Calculated properties

## c-BP, at 10 GPa
PBEsol results
remark: without LO-TO splitting
ω$_{max}$(Γ): 854 cm-1
experimental value: BP (zinc blende, F-43m) at ambient pressure: highest zone-centre phonon = 794 cm⁻¹ (300 K, Raman scattering)

## CdZnS$_{2}$ [P$\bar{4}$m2, tetragonal], +2.4% biaxial strain in the (001) plane
PBE+D3(BJ) results
remark: without LO-TO splitting
ω$_{max}$(Γ): 298 cm-1

## LiClO$_{4}$ [Cmcm, orthorhombic]
r²SCAN results
remark: without LO-TO splitting
ω$_{max}$(Γ): 1219 cm-1

## KTa3O5F6 [P-62m]
r²SCAN results
remark: without LO-TO splitting
ω$_{max}$(Γ): 894 cm-1

## WP [P-6m2]
PET-OMAD-S (machine-learned potential) results
remark: without LO-TO splitting
ω$_{max}$(Γ): 405 cm-1

## LiCdPO$_{4}$ [I$\bar{4}$, tetragonal]
MACE-MPA-0 (machine-learned potential) results
remark: without LO-TO splitting
ω$_{max}$(Γ): 953 cm-1

## InAl$_{3}$As$_{4}$ [P$\bar{4}$3m, cubic]
PET-OMAD-S (machine-learned potential) results
remark: without LO-TO splitting
ω$_{max}$(Γ): 351 cm-1

## cubic BaSnO$_{3}$ [Pm$\bar{3}$m, cubic]
PBEsol results
remark: without LO-TO splitting
ω$_{max}$(Γ): 611 cm-1
experimental value: highest zone-centre phonon = 723 cm⁻¹ (cubic perovskite, single crystal, LO3 mode, flux-grown, far-IR spectroscopy)

## KO$_{3}$Br [R3m, rhombohedral]
PBEsol results
remark: without LO-TO splitting
ω$_{max}$(Γ): 770 cm-1

## ScY$_{2}$AlN$_{4}$ [Cmmm, orthorhombic], on the lattice of ScIn2AlN4
PBEsol results
remark: without LO-TO splitting
ω$_{max}$(Γ): 757 cm-1

## KLi(NO$_{3}$)$_{2}$ [P$\bar{4}$, tetragonal]
r²SCAN results
remark: without LO-TO splitting
ω$_{max}$(Γ): 1444 cm-1

## hexagonal close-packed Ru
PET-OMAD-S (machine-learned potential) results
remark: without LO-TO splitting
ω$_{max}$(Γ): 254 cm-1

## 2H-Ag, +0.5% biaxial strain in the (0001) plane
GFN1-xTB (tight binding) results
remark: without LO-TO splitting
ω$_{max}$(Γ): 165 cm-1

## Na$_{5}$AsS$_{4}$F$_{2}$ [Amm2, orthorhombic]
r²SCAN results
remark: without LO-TO splitting
ω$_{max}$(Γ): 413 cm-1

## MgSn$_{5}$O$_{6}$ [Cm, monoclinic]
MACE-MPA-0+D3(BJ) (machine-learned potential) results
remark: without LO-TO splitting
ω$_{max}$(Γ): 526 cm-1

## ZnGeN$_{2}$ [R$\bar{3}$m, rhombohedral], -3.6% biaxial strain in the (0001) plane
PBE results
remark: without LO-TO splitting
ω$_{max}$(Γ): 644 cm-1
experimental value: unstrained ZnGeN2 (Pna21): highest zone-centre phonon = 785.9 cm⁻¹ (single crystal, polarized micro-Raman)

## HfNbCN [P3m1, trigonal]
SevenNet-l3i5 (machine-learned potential) results
remark: without LO-TO splitting
ω$_{max}$(Γ): 798 cm-1

## AuAg$_{2}$Sn [P$\bar{3}$m1, trigonal]
PET-MAD-S 1.6 (machine-learned potential) results
remark: without LO-TO splitting
ω$_{max}$(Γ): 158 cm-1

## NaHF2 [R-3m], at 6 GPa
PBEsol results
remark: without LO-TO splitting
ω$_{max}$(Γ): 1899 cm-1
experimental value: NaHF2 (R-3m) at ambient pressure: highest zone-centre phonon = 1500 cm⁻¹ (A2u, HF2 asymmetric stretch, broad band, vibrational and neutron spectroscopy)

## Ca$_{2}$ZnN$_{2}$ [I4/mmm, tetragonal]
PBEsol results
remark: without LO-TO splitting
ω$_{max}$(Γ): 679 cm-1

## rock-salt LiCl [Fm$\bar{3}$m, cubic], -1.5% biaxial strain in the (110) plane
PBEsol results
remark: without LO-TO splitting
ω$_{max}$(Γ): 243 cm-1
experimental value: LiCl (Fm-3m): highest zone-centre phonon = 201 cm⁻¹ (film, far-infrared transmission)

## TiHfCP [P3m1]
PET-MAD-S 1.6 (machine-learned potential) results
remark: without LO-TO splitting
ω$_{max}$(Γ): 585 cm-1

## Ca2Mg2ZrN4 [R-3m]
PBEsol results
remark: without LO-TO splitting
ω$_{max}$(Γ): 577 cm-1

## Mo$_{2}$AsB [P$\bar{6}$m2, hexagonal]
r²SCAN results
remark: without LO-TO splitting
ω$_{max}$(Γ): 596 cm-1